Measured properties

compound & method & cell volume [Å³] \\
\hline
PH9C2N4O4 (Cc, Z = 4, 293 K, diffraction) & experiment & 744.7 \\
Mn2O3 (D5_3, Ia-3, Z = 16, single crystal, Kossel technique) & experiment & 834.7 \\
BaFe4As12 (Im-3, 34 atoms per cell, polycrystal, powder X-ray diffraction) & experiment & 591.9 \\
C2S3 (P21/c, Z = 4, 293 K, diffraction) & experiment & 380.6 \\